Simulation summary

At the r2SCAN+D3(BJ) level, NiSe<sub>2</sub> in P-3m1, No. 164 shows an atomic volume of 17.9 A^3/atom. As measured, NiSe2 (Pa-3) has a volume of 17.65 Å³/atom (diffraction).

According to rSCAN, NaRbSeO<sub>4</sub> in I-4, No. 82 has a calculated E<sub>g</sub>^dir of 4.625 eV.

At the r2SCAN with HSE06 band edges level, a vacant nitrogen site in SrMg<sub>2</sub>N<sub>2</sub> in P-3m1, No. 164 (remark: further charges may be stable) shows a charge-state transition level (+2/+3) referenced to the VBM of 0.27 eV, a charge-state transition level (+2/+3) under the CBM of 2.65 eV, a charge-state transition level (+1/+2) referenced to the VBM of 1.11 eV, a charge-state transition level (+1/+2) under the CBM of 1.80 eV, a charge-state transition level (0/+1) referenced to the VBM of 2.90 eV and a charge-state transition level (0/+1) under the CBM of 0.01 eV.

At the r²SCAN level, CaNbVO6 in P-31c shows an E above hull of 85 meV/atom, a cohesion energy of 6.25 eV/atom and a crystal density of 4.14 g/cm3.